BaZnGa₂Al in No. 119 by DFT-r2SCAN -> E_hull 0.0 meV/atom, cohesive energy per atom 2.98 eV/atom, Fermi-level density of states 0.34 per eV per atom, bare electronic specific heat coefficient γ 4.00 mJ/(mol K²), mass density 5.54 g/cm3
MnFeIrSi in No. 216 by DFT-r2SCAN -> E_hull 128 meV/atom, cohesive energy per atom 5.33 eV/atom, Fermi-level density of states 0.42 per eV per atom, bare electronic specific heat coefficient γ 4.00 mJ/(mol K²), mass density 11.12 g/cm3, formation energy E_f calculated with spin–orbit coupling (SOC) -0.402 eV/atom
Fe₃Pt in No. 223 by DFT-r2SCAN -> E_hull 0.0 meV/atom, cohesive energy per atom 5.13 eV/atom, Fermi-level density of states 0.51 per eV per atom, bare electronic specific heat coefficient γ 4.84 mJ/(mol K²), mass density 11.42 g/cm3, formation energy E_f calculated with spin–orbit coupling (SOC) -0.206 eV/atom
Pd2Au2Al in I4/mmm by DFT-r2SCAN -> E_hull 0.0 meV/atom, cohesive energy per atom 4.24 eV/atom, Fermi-level density of states 0.29 per eV per atom, bare electronic specific heat coefficient γ 3.40 mJ/(mol K²), mass density 13.48 g/cm3, formation energy E_f calculated with spin–orbit coupling (SOC) -0.506 eV/atom
NbBeSi in No. 62 by DFT-r2SCAN -> E_hull 6 meV/atom, cohesive energy per atom 5.46 eV/atom, Fermi-level density of states 0.35 per eV per atom, bare electronic specific heat coefficient γ 2.52 mJ/(mol K²), mass density 5.71 g/cm3
YNi₂Zn₄ in No. 136 by DFT-r2SCAN -> E_hull 44 meV/atom, cohesive energy per atom 3.10 eV/atom, Fermi-level density of states 0.40 per eV per atom, bare electronic specific heat coefficient γ 6.65 mJ/(mol K²), mass density 7.43 g/cm3
Ti₃C₂S in No. 194 by DFT-r2SCAN -> E_hull 0.0 meV/atom, cohesive energy per atom 6.65 eV/atom, Fermi-level density of states 0.22 per eV per atom, bare electronic specific heat coefficient γ 3.06 mJ/(mol K²), mass density 4.73 g/cm3
BaCu₄O₄ in No. 125 by r2SCAN+U -> E_hull 107 meV/atom, Fermi-level density of states 0.34 per eV per atom, bare electronic specific heat coefficient γ 7.29 mJ/(mol K²), mass density 5.73 g/cm3
Ba₂Pd₂As in No. 12 by r2SCAN+rVV10 -> E_hull 144 meV/atom, cohesive energy per atom 4.09 eV/atom, Fermi-level density of states 0.44 per eV per atom, bare electronic specific heat coefficient γ 5.15 mJ/(mol K²), mass density 6.61 g/cm3
Hf3RhZn2 in P4/mmm by DFT-r2SCAN -> E_hull 31 meV/atom, cohesive energy per atom 5.03 eV/atom, Fermi-level density of states 0.39 per eV per atom, bare electronic specific heat coefficient γ 5.52 mJ/(mol K²), mass density 12.16 g/cm3, formation energy E_f calculated with spin–orbit coupling (SOC) -0.451 eV/atom
CaY₁₂Ni₆ in No. 204 by DFT-r2SCAN -> E_hull 54 meV/atom, cohesive energy per atom 4.37 eV/atom, Fermi-level density of states 0.93 per eV per atom, bare electronic specific heat coefficient γ 41.6 mJ/(mol K²), mass density 4.93 g/cm3
La₄SbNSe₂ in No. 63 by r2SCAN+rVV10 -> E_hull 80 meV/atom, cohesive energy per atom 5.60 eV/atom, Fermi-level density of states 0.56 per eV per atom, bare electronic specific heat coefficient γ 10.64 mJ/(mol K²), mass density 6.15 g/cm3, formation energy E_f calculated with spin–orbit coupling (SOC) -1.863 eV/atom
LaPdP in No. 194 by DFT-r2SCAN -> E_hull 0.0 meV/atom, cohesive energy per atom 5.24 eV/atom, Fermi-level density of states 0.17 per eV per atom, bare electronic specific heat coefficient γ 1.20 mJ/(mol K²), mass density 7.24 g/cm3
BaNiAuP in P4/nmm by DFT-r2SCAN -> E_hull 84 meV/atom, cohesive energy per atom 4.17 eV/atom, Fermi-level density of states 0.60 per eV per atom, bare electronic specific heat coefficient γ 5.68 mJ/(mol K²), mass density 8.11 g/cm3, formation energy E_f calculated with spin–orbit coupling (SOC) -0.794 eV/atom
YCoSn in No. 12 by DFT-r2SCAN -> E_hull 191 meV/atom, cohesive energy per atom 4.41 eV/atom, Fermi-level density of states 0.54 per eV per atom, bare electronic specific heat coefficient γ 3.84 mJ/(mol K²), mass density 7.09 g/cm3, formation energy E_f calculated with spin–orbit coupling (SOC) -0.379 eV/atom
Mg₁₄AgSn in No. 123 by DFT-r2SCAN -> E_hull 52 meV/atom, cohesive energy per atom 1.91 eV/atom, Fermi-level density of states 0.39 per eV per atom, bare electronic specific heat coefficient γ 14.6 mJ/(mol K²), mass density 2.68 g/cm3, formation energy E_f calculated with spin–orbit coupling (SOC) -0.031 eV/atom
La₂TiPt₃Si₄ in No. 115 by DFT-r2SCAN -> E_hull 12 meV/atom, cohesive energy per atom 5.95 eV/atom, Fermi-level density of states 0.37 per eV per atom, bare electronic specific heat coefficient γ 8.8 mJ/(mol K²), mass density 9.12 g/cm3, formation energy E_f calculated with spin–orbit coupling (SOC) -1.120 eV/atom
La₂Ir₂Sn in No. 15 by DFT-r2SCAN -> E_hull 0.0 meV/atom, cohesive energy per atom 5.94 eV/atom, Fermi-level density of states 0.56 per eV per atom, bare electronic specific heat coefficient γ 6.65 mJ/(mol K²), mass density 10.92 g/cm3, formation energy E_f calculated with spin–orbit coupling (SOC) -0.852 eV/atom
LaSc₂Pt₄Al in No. 166 by DFT-r2SCAN -> E_hull 53 meV/atom, cohesive energy per atom 6.01 eV/atom, Fermi-level density of states 0.75 per eV per atom, bare electronic specific heat coefficient γ 14.08 mJ/(mol K²), mass density 11.13 g/cm3, formation energy E_f calculated with spin–orbit coupling (SOC) -1.203 eV/atom
C15 ScIr₂ by DFT-r2SCAN -> E_hull 37 meV/atom, cohesive energy per atom 6.90 eV/atom, Fermi-level density of states 0.61 per eV per atom, bare electronic specific heat coefficient γ 4.29 mJ/(mol K²), mass density 14.32 g/cm3, formation energy E_f calculated with spin–orbit coupling (SOC) -0.825 eV/atom [experiment: formation enthalpy = -198.9 kJ/mol (powder, direct synthesis calorimetry)]
Zr₂NbIn in No. 123 by DFT-r2SCAN -> E_hull 70 meV/atom, cohesive energy per atom 5.24 eV/atom, Fermi-level density of states 0.75 per eV per atom, bare electronic specific heat coefficient γ 7.12 mJ/(mol K²), mass density 7.68 g/cm3
La₃CS₂ in No. 70 by DFT-r2SCAN -> E_hull 8 meV/atom, cohesive energy per atom 5.95 eV/atom, Fermi-level density of states 0.29 per eV per atom, bare electronic specific heat coefficient γ 4.14 mJ/(mol K²), mass density 5.62 g/cm3
Co₇Pt in No. 225 by DFT-r2SCAN -> E_hull 49 meV/atom, cohesive energy per atom 4.85 eV/atom, Fermi-level density of states 0.81 per eV per atom, bare electronic specific heat coefficient γ 15.28 mJ/(mol K²), mass density 10.9 g/cm3, formation energy E_f calculated with spin–orbit coupling (SOC) -0.009 eV/atom
Rh₄CuGa₃ in No. 47 by DFT-r2SCAN -> E_hull 24 meV/atom, cohesive energy per atom 4.87 eV/atom, Fermi-level density of states 0.42 per eV per atom, bare electronic specific heat coefficient γ 8.00 mJ/(mol K²), mass density 10.69 g/cm3
ordered MnI₂.₅Cl₀.₅ in No. 6 by r2SCAN+U+rVV10 -> E_hull 156 meV/atom, Fermi-level density of states 0.26 per eV per atom, bare electronic specific heat coefficient γ 2.44 mJ/(mol K²), mass density 4.76 g/cm3, formation energy E_f calculated with spin–orbit coupling (SOC) -0.626 eV/atom
La₆Ru₂IrAu in No. 146 by DFT-r2SCAN -> E_hull 77 meV/atom, cohesive energy per atom 5.15 eV/atom, Fermi-level density of states 0.49 per eV per atom, bare electronic specific heat coefficient γ 11.6 mJ/(mol K²), mass density 7.74 g/cm3, formation energy E_f calculated with spin–orbit coupling (SOC) -0.464 eV/atom
ScRuSb₂ in No. 129 by DFT-r2SCAN -> E_hull 122 meV/atom, cohesive energy per atom 4.42 eV/atom, Fermi-level density of states 0.37 per eV per atom, bare electronic specific heat coefficient γ 3.44 mJ/(mol K²), mass density 7.67 g/cm3, formation energy E_f calculated with spin–orbit coupling (SOC) -0.566 eV/atom
Ca₂LaGaO in No. 123 by DFT-r2SCAN -> E_hull 57 meV/atom, cohesive energy per atom 4.30 eV/atom, Fermi-level density of states 0.16 per eV per atom, bare electronic specific heat coefficient γ 1.85 mJ/(mol K²), mass density 4.41 g/cm3
Hf₂VCo₃ in No. 166 by DFT-r2SCAN -> E_hull 65 meV/atom, cohesive energy per atom 5.52 eV/atom, Fermi-level density of states 0.85 per eV per atom, bare electronic specific heat coefficient γ 12.06 mJ/(mol K²), mass density 11.72 g/cm3, formation energy E_f calculated with spin–orbit coupling (SOC) -0.268 eV/atom
V₃WO₄(PO₄)₄ in No. 3 by r2SCAN+U+rVV10 -> E_hull 8 meV/atom, Fermi-level density of states 0.37 per eV per atom, bare electronic specific heat coefficient γ 24.6 mJ/(mol K²), mass density 4.22 g/cm3, DOS at the Fermi level (SOC included) 0.37 per eV per atom
Ca2UHfN4 in P2/m by DFT-r2SCAN -> E_hull 31 meV/atom, cohesive energy per atom 6.06 eV/atom, Fermi-level density of states 0.27 per eV per atom, bare electronic specific heat coefficient γ 5.04 mJ/(mol K²), mass density 8.19 g/cm3, formation energy E_f calculated with spin–orbit coupling (SOC) -1.680 eV/atom
AgMn₂I₆ in No. 162 by r2SCAN+U+rVV10 -> E_hull 66 meV/atom, Fermi-level density of states 0.53 per eV per atom, bare electronic specific heat coefficient γ 11.25 mJ/(mol K²), mass density 5.50 g/cm3, formation energy E_f calculated with spin–orbit coupling (SOC) -0.552 eV/atom